Simulation summary

RbNiO<sub>2</sub> (#33) by r2SCANh -> calculated min. direct gap 2.51 eV, crystal density 4.55 g/cm^3
PbZnS<sub>2</sub> (#115) by GGA-PBEsol -> lowest optical phonon frequency at Γ (imaginary shown as negative) 54.62 cm-1, average electronic part of the relative permittivity 7.928, directionally averaged long-wavelength refractive index 2.816
EuGe2-type CaSi2 (P-3m1) by GGA-PBE -> atomic volume 21.6 A^3/atom [measured: volume 22.25 Å³/atom (diffraction)]
Cs<sub>3</sub>Cu<sub>2</sub>Zn<sub>2</sub>Te<sub>7</sub> (#12) by r2SCAN+rVV10 -> ΔE<sub>f</sub> -0.65 eV per atom
body-centered cubic Mo, +1% axial strain in the [111] direction by r²SCAN -> atomic volume 15.7 A^3/atom [measured: unstrained Mo (Im-3m): volume 15.57 Å³/atom (diffraction)]
Sr2TlAsI2 (P-6m2), +0.75% biaxial strain in the (0001) plane by GGA-PBE -> calculated E<sub>g</sub>^dir 0.651 eV
SrPdH<sub>2</sub>F (#123) by r²SCAN -> atomic volume 13.1 A^3/atom
Th<sub>3</sub>Au<sub>4</sub> (#148), neutral Au monovacancy (site 3 of 3), gold-rich, 28 atoms/cell by PET-OMat-S (machine-learned potential) -> energy of formation 1.86 eV
LiTiIrSn (#216) by r²SCAN -> atomic volume 15.4 A^3/atom
ScBe (#221) by r²SCAN -> ΔE<sub>f</sub> -0.06 eV per atom
Ga<sub>2</sub>AlN<sub>3</sub> (#156), (11-20) face, 9.5 Å thick film by HSE06@PBE -> calculated E<sub>g</sub>^dir 3.232 eV [measured: Ga2AlN3 (alloy, P63mc): band gap 4.09 eV (film, photoluminescence peak)]
UMnPN (P4/nmm) by r2SCAN+rVV10 -> atomic volume 15.3 A^3/atom
Pd<sub>2</sub>In<sub>3</sub> (#164) by LDA -> density of states N(E) averaged over approximately E<sub>F</sub> ± 0.2 eV 0.277 states/eV per atom
MgGeN<sub>2</sub> (#166) by GGA-PBEsol -> elastic stiffness coefficient c<sub>13</sub> 53.87 GPa, elastic stiffness coefficient c<sub>33</sub> 433.3 GPa, elastic stiffness coefficient c<sub>44</sub> 131.3 GPa, Poisson's ratio (Hill) 0.193, longitudinal sound velocity v<sub>l</sub> (polycrystalline) 8.560 km/s, transverse acoustic velocity v<sub>T</sub> in polycrystalline form 5.281 km/s
LiLa<sub>2</sub>NTe<sub>2</sub> (#72) by GGA-PBE -> crystal density 5.14 g/cm^3, signed distance to the hull of all other phases (positive above) 34 meV/atom, cohesion energy 4.82 eV per atom
Al2AsSb (P-4m2) by GGA-PBEsol -> elastic stiffness coefficient c<sub>13</sub> 46.24 GPa, elastic stiffness coefficient c<sub>33</sub> 92.46 GPa, elastic stiffness coefficient c<sub>44</sub> 42.68 GPa, Poisson's ratio (Hill) 0.270, Vickers hardness predicted by an empirical model 5.068 GPa, longitudinal sound velocity v<sub>l</sub> (polycrystalline) 5.147 km/s
HfFeAs (#62), non-spin-polarized by r²SCAN -> atomic volume 14.7 A^3/atom
rhombohedral NaRhF6 (R-3) by r²SCAN -> crystal density 3.52 g/cm^3, signed distance to the hull of all other phases (positive above) -40 meV/atom, cohesion energy 3.47 eV per atom
delafossite CuAlO<sub>2</sub> (#166), pressurized to 4 GPa by GGA-PBEsol -> lowest optical phonon frequency at Γ (imaginary shown as negative) 152.1 cm-1, average electronic part of the relative permittivity 5.709, average κ<sub>L</sub> at 300 K 69.67 W/(m·K), in-plane (⊥ c) lattice thermal conductivity at 300 K 65.61 W/(m·K), κ<sub>ph</sub> ∥ c at 300 K 77.80 W/(m·K), Tr(κ<sub>L</sub>)/3 at 300 K with zero isotopic mass variance 70.73 W/(m·K) [measured: CuAlO2 (R-3m) at ambient pressure: electronic permittivity 5.1 (single crystal, in the basal plane, fit to refractive-index dispersion from interference fringes); CuAlO2 (delafossite, R-3m) at ambient pressure: thermal conductivity 3.5 W/(m K) (298 K)]
TlSbTe<sub>2</sub> (#166) by HSE -> calculated min. direct gap 0.34 eV
NbVNi<sub>2</sub>Sn<sub>2</sub> (#194) by r²SCAN -> crystal density 8.80 g/cm^3, cohesion energy 4.68 eV per atom, D(E<sub>F</sub>) 0.49 per eV per atom
Na<sub>6</sub>HSe<sub>2</sub>F (#225) by r2SCAN with spin-orbit coupling -> r2SCAN spin splitting at the valence band maximum 0.000 meV, Rashba spin-orbit coupling strength at the top of the valence band in r2SCAN 0.00 eV Å, CB-edge spin splitting Δ<sub>c</sub> from r2SCAN 0.000 meV, Rashba parameter at the conduction band minimum (r2SCAN) 0.00 eV Å, ΔE<sub>valley</sub> (VBM, r2SCAN) 0.000 meV
PbSnS2 (Pmn21) by vdW-DF-cx -> crystal density 6.46 g/cm^3, signed distance to the hull of all other phases (positive above) 27 meV/atom [measured: PbSnS2 (teallite, Pnma): density 6.57 g/cm³ (calculated from X-ray cell)]
cristobalite-type BPO<sub>4</sub> (#82), +1% equibiaxial strain in (100) by PBEsol+D3 -> calculated band gap 7.71 eV